crystal & space group & system & method & result & lab value \\
\hline
cubic rhenium trioxide & #221 & - & PET-OMat-S (machine-learned potential) & atomic volume 13.6 Å3/atom & volume = 13.02 Å³/atom (diffraction) \\
trigonal GaBP2 & #156 & - & HSE06@PBE & computed lowest direct bandgap 1.861 eV & - \\
Cs2CuInCl6 & I4/mmm & - & HSE06 & computed direct band gap 1.46 eV & - \\
GeSiCSn & R3m & (11-20) surface, 5.7 Å film & PBE & work function Φ 4.77 eV & - \\
trigonal CdAgLaP2 & #156 & - & r2SCAN & formation enthalpy -0.84 eV/atom & - \\
tetragonal FeClF2 & #136 & - & r2SCAN+U & ρ_calc 3.54 g cm⁻³; signed distance to the hull of all other phases (positive above) 40 meV per atom & - \\
monoclinic yttrium monobromide & #11 & - & r2SCAN+D4 & total magnetic moment per atom 0.00 μB per atom & - \\
tetragonal AuNa3Te & #129 & - & the learned potential PET-MAD, at its own relaxed structure and not DFT's & V (MLIP-relaxed) 27.52 Å3/atom; formation energy after relaxation with a machine-learned potential only -0.753 eV/atom; energy above the hull after geometry optimization with a machine-learning force field alone 67 meV per atom & - \\